{"compound": "Mg3N2", "space_group": "R-3c", "experiment": "Mg3N2 (Ia-3): refractive index = 2.3 (film, at 886 nm, spectroscopic ellipsometry)", "method": "r2SCAN", "relative permittivity εr (electronic contribution, averaged over directions)": 5.402, "n_avg (long-wavelength limit, mean over directions)": 2.324}
{"compound": "Ba2P7Br", "space_group": "P21/m", "method": "r2SCAN", "G [GPa]": 17, "Young's modulus [GPa]": 43}
{"compound": "SrAg2SnSeS3", "space_group": "P1", "method": "r²SCAN and r²SCAN+rVV10", "remark": "signs depend on the cell's orientation", "Pockels coefficient r21 [pm/V]": -1.39, "Pockels coefficient r31 [pm/V]": -1.23, "Pockels coefficient r13 [pm/V]": 0.51, "Pockels coefficient r42 [pm/V]": -0.51, "Pockels coefficient r41 [pm/V]": 0.34, "Pockels coefficient r23 [pm/V]": -0.20}
{"compound": "Li2PaPuCl8", "space_group": "P-1", "method": "r²SCAN+rVV10", "calculated band gap Eg [eV]": 0.00}
{"compound": "BaPtInSn2", "space_group": "Imm2", "method": "r2SCAN", "mean density of states in a window of roughly ±0.2 eV centred on EF [states/eV per atom]": 0.396}
{"compound": "Li2GaAlSi2O8·2H2O", "space_group": "P21", "method": "r2SCAN", "first-neighbor distance r(H–O) [Å]": 0.97, "first-neighbor distance r(Si–O) [Å]": 1.62, "first-neighbor distance r(Al–O) [Å]": 1.74, "first-neighbor distance r(Ga–O) [Å]": 1.81, "first-neighbor distance r(Li–O) [Å]": 1.92}
{"compound": "NbFeGe", "space_group": "P-62m", "method": "r2SCAN", "magnetic moment per atom [μB per atom]": 0.00}
{"compound": "SrRh2Se4", "space_group": "Pmmn", "method": "r2SCAN", "volume [Å^3/atom]": 24.2}
{"compound": "TiCr3Ge2C2", "space_group": "P3m1", "method": "r2SCAN", "magnetic moment per atom [μB per atom]": 0.23}
{"compound": "BiMgO(PO4)", "space_group": "P21/c", "method": "r2SCAN", "remark": "without LO-TO splitting", "highest-frequency Γ mode without LO–TO splitting [cm^-1]": 1122}
{"compound": "SnS2", "space_group": "Fd-3m", "system": "Co_Sn", "method": "r²SCAN, against HSE06's band edges", "acceptor ionisation energy (EA − EV) [eV]": 0.96, "depth of the defect's deepest level from the nearer band edge [eV]": 0.96, "defect PL peak position [eV]": 0.00, "classical capture barrier [eV]": 0.00}
{"compound": "Ca23NiHf4O32", "space_group": "Cmmm", "method": "r2SCAN", "remark": "the magnetic order is undecided", "magnetic moment per atom [μB per atom]": 0.03}